Calculated properties

Q: What does r2SCAN give for tetragonal La2IrO5 [I4/m]?
A: The elastic constant C16 is -8.4 GPa.

Q: What does HSE06 give for K3FeO2 [P41212]?
A: The calculated energy band gap is 2.63 eV.

Q: What does r2SCAN give for CsCl-type TbMg?
A: The 400–700 nm absorption cross section per volume of a sphere in water in the small-particle limit is 18 μm²/μm³ and the 700–1350 nm absorption cross section per volume of a sphere in water in the small-particle limit is 5.3 μm²/μm³.

Q: What does r2SCAN give for tetragonal La2Au3Zn4Sn [P-4m2]?
A: The modulus of rigidity (G) is 19.3 GPa, the modulus of elasticity is 54.1 GPa, the Poisson's ratio ν is 0.40, the density ρ is 9.82 g/cm³, the modulus of hydrostatic compression is 89.3 GPa and the universal anisotropy index (5G_V/G_R + K_V/K_R − 6) is 0.98.

Measurements on unstrained GeS2 (I-42d) find a volume of 22.88 Å³/atom (diffraction).
Q: What does r2SCAN give for tetragonal germanium disulfide [I-42d] (+2% biaxial strain in the (100) plane)?
A: The average volume per atom is 24.9 Å^3/atom.

Task: estimate the r2SCAN+rVV10 result for a film of Fe2B(001) (I4/mcm) on 4H SiC(11-20) (remark: this method failed a lab check: work of separation).
Answer: work of separation per unit area 3.84 J/m²

Task: estimate the r2SCAN result for FrCs3Br4Cl4 [Amm2].
Answer: Hill shear modulus 4.63 GPa, Hill-averaged Young's modulus 11.91 GPa, highest Γ-point phonon frequency of the simulation cell 237.0 1/cm, mixing energy relative to FrBrCl and CsBrCl in the C2/m structure 0.657 meV per atom, Poisson's ratio from the Hill-averaged bulk and shear moduli 0.285 and longitudinal wave speed c_L in a polycrystal 2.090 km s⁻¹

Experiment gives unstrained SiC (R3m) a volume of 10.33 Å³/atom (diffraction).
Q: What does LDA give for hexagonal silicon carbide [P-6m2] (-3% uniaxial strain along [0001])?
A: The average volume per atom is 12.7 Å^3/atom.

Q: What does r2SCAN give for Sc6Co2Cu [Immm]?
A: The B_0 is 75 GPa.

Task: estimate the BEEF-vdW result for trigonal ordered SbGaS0.5Se2.5 [P-3m1].
Answer: DOS near E_F (about ±0.2 eV) 0.202 states/eV per atom

Task: estimate the r2SCAN result for triclinic Cs2Li2GeO4 [P-1].
Answer: effective mass of holes at 17° to the bc-plane normal 3.4 m_0, hole mass 18° off the c-axis 4.9 m_0 and hole effective mass m_h* at 5° from [010] 32 m_0

Task: estimate the r2SCAN result for rhombohedral Sc3Zr3In2 [R-3m] (remark: the magnetic order is undecided).
Answer: net magnetic moment μ 0.00 μB per atom

As measured, SiO2 (low-tridymite) has a density of 2.26 g/cm³ (298 K). As measured, SiO2 (phase not stated) has a cohesive energy of 433 kcal/mol, or 6.26 eV per atom.
Task: estimate the r2SCAN result for tetragonal silica [P42/nmc].
Answer: density ρ 3.09 g/cm³, energy relative to competing phases 132 meV per atom and crystal binding energy relative to isolated atoms 6.34 eV/atom

Task: estimate the r2SCAN result for monoclinic Ba2PtZn2 [C2/m].
Answer: ε_2^inter(0.5 eV) 63, ε_2^inter(0.75 eV) 46, ε_2^inter(1 eV) 31, ε_2^inter(1.25 eV) 22, ε_2^inter(1.5 eV) 18 and ε_2^inter(2 eV) 11

Task: estimate the r2SCAN result for tetragonal Y2Pd4ZnGe3 [P-4m2].
Answer: CIELAB lightness L* 78, a* (CIELAB colour) -1, CIE b* 13 and chroma C* 13

Task: estimate the r2SCAN+D3(BJ)-ATM result for cubic NbMo3 [Fm-3m].
Answer: average volume per atom 16.0 Å^3/atom

Task: estimate the r2SCAN with HSE06 band edges result for C vacancy in Al4SiC4 [P63mc] (site 2b at 1/3 2/3 0.98, in the growth that favours it most) (remark: further charges may be stable).
Answer: formation energy E_f of the defect with charge +2 for a Fermi level at the top of the valence band -0.87 eV, formation energy E_f of the defect with charge +1 for a Fermi level at the top of the valence band 0.63 eV and formation energy E_f of the defect with charge 0 for a Fermi level at the top of the valence band 2.37 eV

Q: What does r2SCAN+rVV10 give for monoclinic Cs2Na2NpS4 [C2/m]?
A: The formation energy is -1.55 eV/atom.

Q: What does MEAM (force field) give for MnFe2Ni2 [P4/mmm] (remark: doubtful: it relaxed to a cell whose proportions differ from the given one's by over 8%)?
A: The average volume per atom is 11.7 Å^3/atom.

Q: What does r2SCAN give for tetragonal Nb2WZn [P4/mmm]?
A: The B_0 is 192 GPa.

Q: What does r2SCAN+rVV10 give for Cs2NaErCl6 [Fm-3m]?
A: The electron DOS effective mass is 3.4 m_0, the effective conduction band density of states (300 K) is 1.5e+20 cm^-3, the ΔE to next CB is 0.00 eV, the hole effective mass m_p* is 2.4 m_0, the density of states effective mass of holes is 8.8 m_0 and the effective density of states at the valence band edge at room temperature is 6.5e+20 cm^-3.

Q: What does r2SCAN+U give for orthorhombic NaNpO2(CO3) [Pmn21]?
A: The average QTAIM charge of Na is 0.90 e, the average QTAIM charge of Np is 2.69 e, the average QTAIM charge of C is 2.38 e and the average QTAIM charge of O is -1.19 e.

Q: What does PBEsol give for tetragonal ordered In0.5Ga0.125Al0.375Sb [P-4m2]?
A: The Hill shear modulus is 24.62 GPa, the Hill-averaged Young's modulus is 63.07 GPa, the elastic constant C11 is 85.88 GPa, the elastic constant C12 is 21.79 GPa and the elastic constant C13 is 36.72 GPa.

Q: What does r2SCAN+U give for triclinic BaCuO2(O2) [P-1]?
A: The calculated smallest direct band-gap energy E_g,dir is 1.14 eV.